First-principles data

According to LAK, CdTe ((001)-plane biaxial strain: -1%) (remark: without LO-TO splitting) has a highest optical phonon frequency at Γ of 133 cm⁻¹. Experimentally, unstrained CdTe (F-43m) has a highest zone-centre phonon of 141 cm⁻¹ (Raman scattering). According to SevenNet-l3i5 (machine-learned potential), TiTa₃Al₂C₂ [No. 156] (remark: without LO-TO splitting) has a highest optical phonon frequency at Γ of 630 cm⁻¹. According to DFT (r2SCAN), NiB [Cmcm] (+1% biaxial strain in the (001) plane) (remark: without LO-TO splitting) has a highest optical phonon frequency at Γ of 801 cm⁻¹. According to DFT-PBEsol, BePd2 [I4/mmm] (remark: without LO-TO splitting) has a highest optical phonon frequency at Γ of 444 cm⁻¹. According to PET-MAD-S 1.6 (machine-learned potential), SiTiN₂ [No. 166] (remark: without LO-TO splitting) has a highest optical phonon frequency at Γ of 780 cm⁻¹. According to r²SCAN+rVV10, MgS₂O₇ [No. 2] (remark: without LO-TO splitting) has a highest optical phonon frequency at Γ of 1374 cm⁻¹. At the DFT (r2SCAN) level, KBr2Cl [P21/m] (remark: without LO-TO splitting) shows a highest optical phonon frequency at Γ of 247 cm⁻¹. At the PET-OMAD-S (machine-learned potential) level, cubic ZnS (remark: without LO-TO splitting) shows a highest optical phonon frequency at Γ of 278 cm⁻¹. In experiments on it, the highest zone-centre phonon is 276.9 cm⁻¹ (inelastic neutron scattering at room temperature). According to PET-OMAD-S (machine-learned potential), RbCl [No. 221] (remark: without LO-TO splitting) has a highest optical phonon frequency at Γ of 98 cm⁻¹. In the lab, RbCl (Fm-3m) shows a highest zone-centre phonon of 118 cm⁻¹ (film, far-infrared transmission). At the DFT (r2SCAN) level, B2 LuAu [No. 221] (remark: without LO-TO splitting) shows a highest optical phonon frequency at Γ of 87 cm⁻¹. At the r²SCAN+rVV10 level, TlCl [Cmcm] (remark: without LO-TO splitting) shows a highest optical phonon frequency at Γ of 112 cm⁻¹. At the PET-OMAD-S (machine-learned potential) level, pyrite-type OsS₂ [No. 205] (remark: without LO-TO splitting) shows a highest optical phonon frequency at Γ of 451 cm⁻¹. According to PET-OMAD-S (machine-learned potential), PdAl [No. 198] (remark: without LO-TO splitting) has a highest optical phonon frequency at Γ of 334 cm⁻¹. At the DFT (r2SCAN) level, NiAs-type SnCu [P63/mmc] (at 6 GPa) (remark: without LO-TO splitting) shows a highest optical phonon frequency at Γ of 262 cm⁻¹. At the MACE-MPA-0 (machine-learned potential) level, Ti₂InGe [No. 194] (remark: without LO-TO splitting) shows a highest optical phonon frequency at Γ of 271 cm⁻¹. At the r²SCAN+rVV10 level, In₃IBr₂ [No. 63] (remark: without LO-TO splitting) shows a highest optical phonon frequency at Γ of 121 cm⁻¹. According to DFT-PBEsol, TaC₂ [No. 191] (with the lattice vectors of TaB₂) (remark: without LO-TO splitting) has a highest optical phonon frequency at Γ of 433 cm⁻¹. According to DFT (r2SCAN), KBi2O2Cl3 [Cmcm] (remark: without LO-TO splitting) has a highest optical phonon frequency at Γ of 514 cm⁻¹. At the DFT-PBEsol level, half-Heusler TiPdGe (at a pressure of 20 GPa) (remark: without LO-TO splitting) shows a highest optical phonon frequency at Γ of 304 cm⁻¹. According to DFT-PBEsol, ScGaAl2N4 [P-42m] (+3.6% biaxial strain in the (001) plane, other dimensions held) (remark: without LO-TO splitting) has a highest optical phonon frequency at Γ of 650 cm⁻¹. According to DFT-PBEsol, delafossite LaCuO2 [R-3m] (remark: without LO-TO splitting) has a highest optical phonon frequency at Γ of 648 cm⁻¹. As measured, it has a highest zone-centre phonon of 652 cm⁻¹ (3-layer polytype, powder, Raman). At the MACE-MPA-0 (machine-learned potential) level, SnGeSb2Te5 [Cm] (remark: without LO-TO splitting) shows a highest optical phonon frequency at Γ of 142 cm⁻¹. At the PET-OMAD-S (machine-learned potential) level, alpha-Ti [P63/mmc] (remark: without LO-TO splitting) shows a highest optical phonon frequency at Γ of 228 cm⁻¹. According to r²SCAN+rVV10, PbPt(CN)4 [P2/c] (remark: without LO-TO splitting) has a highest optical phonon frequency at Γ of 2226 cm⁻¹.